Simulation summary

olivine-type Mg2GeS4 by r²SCAN → magnetization M 0.00 Bohr magnetons per atom
monoclinic CeZrPd2Sb2 (C2/m), -3% uniaxial strain along [11-20] by GGA-PBEsol → unit-cell parameter a 7.985 Å, unit-cell parameter b 4.419 Å, c lattice constant 7.136 Å, theoretical density 9.073 g/cm^3, mean nearest-neighbour distance 2.772 Å, min. Pd–1NN distance 2.651 Å
orthorhombic SrAl2SiO3N2 (P212121) by r²SCAN → average on-site harmonic force constant for strontium 88 N/m, average on-site harmonic force constant for aluminum 444 N/m, average on-site harmonic force constant for silicon 613 N/m, average on-site harmonic force constant for oxygen 281 N/m, average on-site harmonic force constant for nitrogen 400 N/m
BaCoN (Pnma) by r²SCAN → magnetization M 0.00 Bohr magnetons per atom
monoclinic La2GaAl2 (C2/m) by r²SCAN → interband part of Im ε(ω) at a photon energy of 0.5 eV 66, interband part of Im ε(ω) at a photon energy of 0.75 eV 36, interband part of Im ε(ω) at a photon energy of 1 eV 25, interband part of Im ε(ω) at a photon energy of 1.25 eV 20, interband part of Im ε(ω) at a photon energy of 1.5 eV 21, interband part of Im ε(ω) at a photon energy of 2 eV 19
hexagonal Y3C2Bi (P63/mmc) by r²SCAN → ε′(633 nm) 8.2, imaginary part of the dielectric function at 633 nm 8.7
SnSi3 (P-3m1) by M11 (remark: doubtful) → calculated energy band gap 4.13 eV
SmVO4 (I41/amd) by r²SCAN → bulk modulus B 134 GPa; vs experiment: bulk modulus 129 GPa (powder, high-pressure X-ray diffraction in methanol-ethanol-water)
monoclinic Au2B2Se3S (C2) by r²SCAN → Kurtz–Perry effective second-harmonic generation coefficient dKP 43.0 pm/V, maximum SHG coefficient d for parallel pump and harmonic polarizations 73.8 pm/V, nonlinear optical Miller delta δM 0.052 pm/V
Mn5CuGe2 (Amm2), -1% uniaxial strain along [010] by r²SCAN → average DOS within approximately ±0.2 eV of the Fermi level 0.736 states/eV per atom, spin polarisation near the Fermi level -41.25 %, maximum spin magnetic moment on a single atom 3.682 Bohr magnetons, E(ε) − E(0) 7.941 meV atom⁻¹, uniaxial stress σ (positive in tension) -4.779 GPa
Ti12GaAl3 (Pmmm) by r²SCAN → volume dependence of the magnetic moment, ∂ln m/∂ln V 2.58, incompressibility K 112 GPa
PbSn3O8 (C222) by G0W0@r²SCAN (with r²SCAN's spin-orbit coupling added) → calculated spin-orbit-corrected G0W0 minimum direct gap 2.84 eV, smallest vertical gap minus band gap by single-shot GW including spin-orbit effects 0.04 eV